{"compound": "Hf2ZrTiN4", "space_group": "P3m1", "method": "r2SCAN", "resistivity from phonons at 300 K (in the basal plane) [μΩ cm]": 40.13, "resistivity from phonons at 300 K (along c) [μΩ cm]": 12.83, "electron-phonon coupling constant λ": 0.460, "electrons' mean free path at 300 K [nm]": 6.620}
{"compound": "CaZn2GaAl", "space_group": "#119", "method": "r2SCAN", "resistivity from phonons at 300 K (in the basal plane) [μΩ cm]": 9.373, "resistivity from phonons at 300 K (along c) [μΩ cm]": 13.63, "electron-phonon coupling constant λ": 0.385, "electrons' mean free path at 300 K [nm]": 11.70}
{"compound": "BaSrPdZn", "space_group": "#160", "system": "lattice parameters set to BaSrPdAl values", "method": "PBEsol", "resistivity from phonons at 300 K (in the basal plane) [μΩ cm]": 31.39, "resistivity from phonons at 300 K (along c) [μΩ cm]": 28.86, "electron-phonon coupling constant λ": 0.170, "electrons' mean free path at 300 K [nm]": 11.94}
{"compound": "ZrTiIr6", "space_group": "#123", "method": "r2SCAN", "resistivity from phonons at 300 K (in the basal plane) [μΩ cm]": 14.35, "resistivity from phonons at 300 K (along c) [μΩ cm]": 12.54, "electron-phonon coupling constant λ": 0.408, "electrons' mean free path at 300 K [nm]": 8.117}
{"compound": "CaZnSi", "space_group": "I41md", "method": "r2SCAN", "resistivity from phonons at 300 K (in the basal plane) [μΩ cm]": 29.28, "resistivity from phonons at 300 K (along c) [μΩ cm]": 131.8, "electron-phonon coupling constant λ": 0.382, "electrons' mean free path at 300 K [nm]": 5.646}
{"compound": "LaAg2SnGe", "space_group": "#107", "method": "r2SCAN", "resistivity from phonons at 300 K (in the basal plane) [μΩ cm]": 18.77, "resistivity from phonons at 300 K (along c) [μΩ cm]": 25.20, "electron-phonon coupling constant λ": 0.298, "electrons' mean free path at 300 K [nm]": 12.96}
{"compound": "SrNi2In2", "space_group": "#139", "method": "r2SCAN", "resistivity from phonons at 300 K (in the basal plane) [μΩ cm]": 11.65, "resistivity from phonons at 300 K (along c) [μΩ cm]": 13.09, "electron-phonon coupling constant λ": 0.280, "electrons' mean free path at 300 K [nm]": 10.08}
{"compound": "W3Mo", "space_group": "#129", "method": "r2SCAN", "resistivity from phonons at 300 K (in the basal plane) [μΩ cm]": 5.667, "resistivity from phonons at 300 K (along c) [μΩ cm]": 6.228, "electron-phonon coupling constant λ": 0.270, "electrons' mean free path at 300 K [nm]": 17.15}
{"compound": "TiCd2Sn", "space_group": "#123", "method": "r2SCAN", "resistivity from phonons at 300 K (in the basal plane) [μΩ cm]": 13.75, "resistivity from phonons at 300 K (along c) [μΩ cm]": 18.66, "electron-phonon coupling constant λ": 0.210, "electrons' mean free path at 300 K [nm]": 12.29}
{"compound": "Heusler ScPd2Sn", "system": "uniaxial strain ε = +1% along [001]", "method": "r2SCAN", "resistivity from phonons at 300 K (in the basal plane) [μΩ cm]": 48.48, "resistivity from phonons at 300 K (along c) [μΩ cm]": 46.63, "electron-phonon coupling constant λ": 0.770, "electrons' mean free path at 300 K [nm]": 3.648, "lab value": "unstrained ScPd2Sn (Fm-3m): electron–phonon coupling constant 0.52 (polycrystal, by McMillan's formula, inverted McMillan formula from Tc and the Debye temperature); unstrained ScPd2Sn (Fm-3m): resistivity 86.38 μΩ cm (polycrystal, 300 K, ac van der Pauw four-probe)"}
{"compound": "Hf4AgSnN2", "space_group": "#187", "method": "r2SCAN", "resistivity from phonons at 300 K (in the basal plane) [μΩ cm]": 21.36, "resistivity from phonons at 300 K (along c) [μΩ cm]": 230.3, "electron-phonon coupling constant λ": 0.304, "electrons' mean free path at 300 K [nm]": 7.480}
{"compound": "Zr4ZnGa", "space_group": "I422", "method": "PBEsol", "resistivity from phonons at 300 K (in the basal plane) [μΩ cm]": 79.09, "resistivity from phonons at 300 K (along c) [μΩ cm]": 29.68, "electron-phonon coupling constant λ": 0.386, "electrons' mean free path at 300 K [nm]": 3.792}
{"compound": "W5Mo", "space_group": "#164", "method": "r2SCAN", "resistivity from phonons at 300 K (in the basal plane) [μΩ cm]": 5.122, "resistivity from phonons at 300 K (along c) [μΩ cm]": 5.154, "electron-phonon coupling constant λ": 0.277, "electrons' mean free path at 300 K [nm]": 17.88}